First-principles data

TaScBiO6 (space group P42nm, no. 102) was studied in r2SCAN meta-GGA, where its crystallographic density Dx equals 7.58 g/cm^3. Within a learned potential, melt-quenched amorphous Si16Ge8S49.4Se26.6 is found to have a dens. of 2.458 g/cm^3, an atomic number density of 31.399 atoms/nm³ and an average coordination number Z of 2.492. Cu4MgHgSn2Se4Te4 (space group Amm2) was studied in r2SCAN meta-GGA, where its crystallographic density Dx equals 5.892 g/cm^3, its avg. NN distance rNN equals 2.524 Å, its lattice parameter along the a axis equals 8.574 Å, its unit-cell parameter b equals 8.529 Å, its c lattice constant equals 11.89 Å and its avg. NN distance at the Mg site (4 neighbors) equals 2.704 Å. Within r2SCAN meta-GGA, Sc2AsTe (space group R-3m, no. 166) is found to have a crystallographic density Dx of 5.29 g/cm^3, an energy above the lowest-energy combination of other phases of 38 meV atom⁻¹, a cohesive energy (E_coh) of 4.80 eV atom⁻¹ and a N(EF) of 0.47 per eV per atom. Within r2SCAN meta-GGA, Tl2Au (space group I4/mcm, no. 140) is found to have a crystallographic density Dx of 13.10 g/cm^3, an energy above the lowest-energy combination of other phases of 21 meV atom⁻¹, a cohesive energy (E_coh) of 2.57 eV atom⁻¹ and a N(EF) of 0.34 per eV per atom. Within r2SCAN+rVV10, melt-quenched amorphous 78.6Ta2O5–21.4SiO2 (mol%) (remark: a learned potential made the glass) is found to have a mass density ρm of 6.82 g/cm^3. Ga3LaGe (space group Cmcm, no. 63) was studied in r2SCAN meta-GGA (remark: elastically unstable), where its crystallographic density Dx equals 6.65 g/cm^3. Within r2SCAN meta-GGA, Ta16Al7InO48 (space group Fmmm, no. 69) is found to have a crystallographic density Dx of 8.40 g/cm^3, an energy above the lowest-energy combination of other phases of 66 meV atom⁻¹ and a cohesive energy (E_coh) of 7.05 eV atom⁻¹. melt-quenched amorphous Ge9Se81S10 was studied in r2SCAN+rVV10 (remark: a learned potential made the glass), where its dens. equals 4.017 g/cm^3, its Young's modulus E equals 11.587 GPa, its average atomic coordination equals 2.190, its average nearest-neighbor bond length equals 2.343 Å and its E_form equals 0.014 eV atom⁻¹. Ba2Mn2BeAs2Te2 (space group P-4m2) was studied in r2SCAN+rVV10, where its crystallographic density Dx equals 5.70 g/cm^3, its energy above the lowest-energy combination of other phases equals 98 meV atom⁻¹ and its cohesive energy (E_coh) equals 3.99 eV atom⁻¹. Zn2Mg2La (space group I4/mmm, no. 139) was studied in r2SCAN meta-GGA (remark: elastically unstable), where its crystallographic density Dx equals 4.60 g/cm^3. Within r2SCAN meta-GGA, AlRuCe (space group Pnma, no. 62) is found to have a crystallographic density Dx of 7.65 g/cm^3. Within r2SCAN meta-GGA, Zr3TeSe2 (space group P-62m, no. 189) is found to have a crystallographic density Dx of 7.20 g/cm^3, an energy above the lowest-energy combination of other phases of 23 meV atom⁻¹, a cohesive energy (E_coh) of 5.43 eV atom⁻¹ and a N(EF) of 0.10 per eV per atom. Within r2SCAN+rVV10, In3SbTe2 (space group Immm, no. 71) is found to have a crystallographic density Dx of 6.92 g/cm^3, an energy above the lowest-energy combination of other phases of 43 meV atom⁻¹, a cohesive energy (E_coh) of 2.94 eV atom⁻¹ and a N(EF) of 0.27 per eV per atom. Within GGA-PBEsol, half-Heusler BiPdEr is found to have a crystallographic density Dx of 10.94 g/cm^3, an avg. NN distance rNN of 2.876 Å, a lattice parameter along the a axis of 6.642 Å and an avg. NN distance at the Er site (4 neighbors) of 2.876 Å. In experiments on it, a = 6.595 Å (300 K, powder X-ray diffraction). WSb2O6 (space group P-1, no. 2) was studied in r2SCAN meta-GGA, where its crystallographic density Dx equals 6.77 g/cm^3, its energy above the lowest-energy combination of other phases equals -23 meV atom⁻¹ and its cohesive energy (E_coh) equals 5.18 eV atom⁻¹. In the lab, WSb2O6 (tungstibite, P21212) shows a density of 6.9 g/cm³ (single crystal). NbSc6O12 (space group R-3, no. 148) was studied in r2SCAN meta-GGA, where its crystallographic density Dx equals 4.24 g/cm^3. VRb2FrTe4 (space group I-42m, no. 121) was studied in HSE06 hybrid DFT, where its crystallographic density Dx equals 4.346 g/cm^3, its avg. NN distance rNN equals 2.937 Å, its lattice parameter along the a axis equals 8.834 Å, its c lattice constant equals 9.355 Å and its avg. NN distance at the V site (4 neighbors) equals 2.492 Å. Within r2SCAN+rVV10, amorphous Sn55Zn34Ga11 oxide (remark: a learned potential made the glass) is found to have a dens. of 6.224 g/cm^3, a Young's modulus E of 124.245 GPa, a mean cation coordination number of 5.276, an average nearest-neighbor bond length of 2.035 Å and an E_form of -1.739 eV atom⁻¹. amorphous Al70Si25Zr5 oxide was studied in r2SCAN+rVV10 (remark: a learned potential made the glass), where its mass density ρm equals 3.02 g/cm^3. TlAg5Se (space group P4/nmm, no. 129) was studied in r2SCAN+rVV10, where its crystallographic density Dx equals 9.65 g/cm^3, its cohesive energy (E_coh) equals 3.10 eV atom⁻¹ and its N(EF) equals 0.204 per eV per atom. CsBiO2 (space group C2/c) was studied in r2SCAN meta-GGA, where its crystallographic density Dx equals 6.320 g/cm^3, its avg. NN distance rNN equals 2.308 Å, its lattice parameter along the a axis equals 8.311 Å, its unit-cell parameter b equals 9.402 Å, its c lattice constant equals 5.976 Å and its β (conventional cell) equals 122.7 deg. Within r2SCAN meta-GGA, Zr4NO (space group Cmmm, no. 65) is found to have a crystallographic density Dx of 6.799 g/cm^3 and an avg. NN distance rNN of 2.235 Å. Within r2SCAN+D4, BiThLiTe (space group P-3m1, no. 164) is found to have a crystallographic density Dx of 7.23 g/cm^3 and an energy above the lowest-energy combination of other phases of 117 meV atom⁻¹.